PET-OMat-S+D3(BJ) (machine-learned potential) predicts that tetragonal LaTi2TaO8 (I-4m2, No. 119) has a volume of 13.2 Å³/atom.
r2SCAN predicts that tetragonal ZnNi2O4 (I4_1/a, No. 88) has a volume of 9.8 Å³/atom.
r2SCAN predicts that monoclinic CaMg5Se6 (C2/m, No. 12) has a volume of 21.4 Å³/atom.
r²SCAN+rVV10 predicts that rhombohedral AuSn2Te (R-3m, No. 166) has a volume of 26.2 Å³/atom.
PBEsol gives tetragonal MgFeNi2C (P4/mmm, No. 123) (-0.5% uniaxial strain along [100]) a volume of 10.6 Å³/atom.
r2SCAN predicts that trigonal InGeRuO6 (P312, No. 149) has a volume of 11.1 Å³/atom.
In the lab, ZnSiO3 (C2/c) shows a volume of 11.05 Å³/atom (diffraction). r2SCAN predicts that rhombohedral ZnSiO3 (zinc metasilicate) (R3c, No. 161) has a volume of 8.4 Å³/atom.
PBEsol predicts that tetragonal Cs3RbN6Cl2 (P4, No. 75) has a volume of 24.5 Å³/atom.
PBEsol predicts that TiPtSi (F-43m) has a volume of 16.6 Å³/atom.
r2SCAN predicts that Sc2Ag3In3 (Pmmm) has a volume of 20.5 Å³/atom.
r²SCAN+rVV10 gives Sc3In2Te6 (C2/m) a volume of 30.8 Å³/atom.
MACE-MPA-0 (machine-learned potential) predicts that rhombohedral CsMoBr6 (R-3m, No. 166) has a volume of 38.1 Å³/atom.
vdW-DF2 gives Bi8Te9S3 (Pm) a volume of 39.3 Å³/atom.
PBEsol predicts that MgScPdIn (F-43m) has a volume of 18.7 Å³/atom.
OFR2 gives hexagonal Mg2PtAl (P6_3/mmc, No. 194) a volume of 17.4 Å³/atom.
In the lab, CaMnB2O5 (P21/c) shows a volume of 10.90 Å³/atom (diffraction). r²SCAN+U predicts that monoclinic CaMnB2O5 (P2_1/c, No. 14) has a volume of 10.9 Å³/atom.
r2SCAN predicts that hexagonal Sc2NbAlB8 (P6/mmm, No. 191) has a volume of 9.3 Å³/atom.
In experiments on unstrained NbSe2 (P-6m2), the volume is 21.56 Å³/atom (diffraction). LDA predicts that 1T-niobium(IV) selenide (P-3m1, No. 164) (+1.5% uniaxial strain along [1-100]) has a volume of 20.4 Å³/atom.
Experimentally, NaMnCl3 (R-3) has a volume of 23.36 Å³/atom (diffraction). PBEsol predicts that ilmenite-type sodium manganese trichloride has a volume of 22.7 Å³/atom.
r²SCAN+U gives monoclinic NaCu(SO4)F (C2/c, No. 15) a volume of 11.6 Å³/atom.
r2SCAN gives monoclinic Y2Cr2C3 (C2/m, No. 12) (+2% biaxial strain in the (001) plane) a volume of 13.7 Å³/atom.
r2SCAN gives orthorhombic TaCoP (Pnma, No. 62) a volume of 12.5 Å³/atom.
SevenNet-l3i5 (machine-learned potential) predicts that monoclinic NiRhCu8 (P2/m, No. 10) has a volume of 12.0 Å³/atom.
r2SCAN predicts that rhombohedral Sc2Zr4Ti (R3m, No. 160) has a volume of 22.9 Å³/atom.